DFT (r2SCAN) predicts that Pd₄Se (#114) has a calculated band gap of 0.00 eV. Experiment gives Pd4Se (P-421c) a band gap of 0 eV (a metal, no gap).

DFT-LDA gives MgZn₂Se₃ (#156) a calculated band gap of 1.47 eV.

HSE06@PBE predicts that zinc-blende CdS (#216) has a calculated band gap of 2.02 eV. In the lab, it shows a band gap of 2.41 eV (cubic).

hybrid DFT (HSE06) predicts that BiClF₂ (#164) has a calculated band gap of 3.63 eV.

DFT (PBE) predicts that L12 ScAl₃ (#221) (+0.75% (001) biaxial strain) has a calculated band gap of 0.00 eV.

DFT (r2SCAN) predicts that LiCuTa₂O₆ (#146) has a calculated band gap of 1.36 eV.

hybrid DFT (HSE06) predicts that KCuS (P21/m) has a calculated band gap of 3.01 eV.

GW (G0W0 from r2SCAN) gives Cs₂HfS₃ (#63) a calculated band gap of 3.63 eV.

optB88-vdW predicts that Ti4CN2 (I4/mmm) has a calculated band gap of 0.00 eV.

GW (G0W0 from r2SCAN) gives KYS2 (R-3m) a calculated band gap of 4.13 eV. In the lab, KYS2 (R-3m) shows a band gap of 4.01 eV (doped, band edge in photoluminescence excitation).

GW (G0W0 from PBEsol) predicts that cubic K₃Bi (#225) has a calculated band gap of 0.74 eV.

hybrid DFT (HSE06) gives RbClO₃ (#160) a calculated band gap of 7.16 eV.